m-lanthanum niobate
functional: PBEsol
static dielectric constant κ: 23.9
measured: static permittivity 19.3 (powder, microwave dielectric measurement)

monoclinic Ca2NiNb2O8 in C2/c
functional: r2SCAN+U
Weiss temperature θW: 6.8 K

monoclinic Rb4GeSiSe6 in Cm
functional: HSE06
computed lowest direct bandgap: 2.70 eV
computed Eg^SOC: 2.58 eV

cubic MgCr4S8 in F-43m
functional: r2SCAN
Mg-site Vzz: 0.00 ×10²¹ V/m²
Cr-site Vzz: 0.38 ×10²¹ V/m²
EFG asymmetry parameter η at the Cr site: 0.00
abs(CQ) for Cr: 1.39 MHz
maximum chromium nuclear quadrupole resonance (NQR) frequency: 0.693 MHz

monoclinic MoSnSSe3 in Cm, cell parameters taken from HfSnSSe3
functional: r2SCAN+rVV10
DOS within ~0.2 eV of EF: 0.394 states/eV per atom

tetragonal Li2GeVO5 in P4/nmm
functional: r2SCAN+U
electron density-of-states effective mass: 4.4 m₀
electron effective density of states (Nc) at room temperature: 2.4e+20 per cm³
spacing of the two lowest conduction bands in the spin channel of the CBM: 0.00 eV
effective mass of a hole (m*h): 41 m₀
effective hole mass for density of states calculations: 18 m₀
effective density of states at the valence band edge at room temperature: 1.9e+21 per cm³

trigonal SrTmIO6 in P-31c
functional: r2SCAN
ab-plane effective electron mass: 0.63 m₀
electron effective mass along [001]: 0.93 m₀

rhombohedral ordered In0.8Ga0.2Sb in R3m
functional: r2SCAN
bulk modulus: 45 GPa

orthorhombic barium magnesium fluoride in Cmc2_1, sulfur replacing fluorine, Wyckoff site 4a, x = 0, y = 0.08, z = 0.55
functional: r2SCAN with HSE06 band edges
remark: further charges may be stable
zero-phonon line for electron capture in charge state 0: 4.77 eV
lattice relaxation energy for electron capture by the 0 charge state: 1.30 eV
average vibrational quantum for electron capture by a centre of charge 0: 43 meV
lower-bound Huang-Rhys factor for capture of an electron by the defect with charge 0: 30.4
emission maximum assuming radiative electron capture by a center of charge 0: 3.47 eV

HfZr6Se8 in Fm-3m
functional: r2SCAN
theoretical density: 7.04 g/cm3
cohesive energy per atom: 5.35 eV/atom
density of states at the Fermi energy: 0.782 per eV per atom

monoclinic Y2InGe in P2_1/m
functional: r2SCAN
mean Bader charge on yttrium atoms: 1.56 e
mean Bader charge on indium atoms: -1.33 e
mean Bader charge on germanium atoms: -1.78 e

LuTa7O19 in P-6c2
functional: r2SCAN
Lu-site Vzz: 4.00 ×10²¹ V/m²
EFG asymmetry parameter η at the Lu site: 0.00
abs(CQ) for Lu: 338 MHz
maximum lutetium nuclear quadrupole resonance (NQR) frequency: 72.4 MHz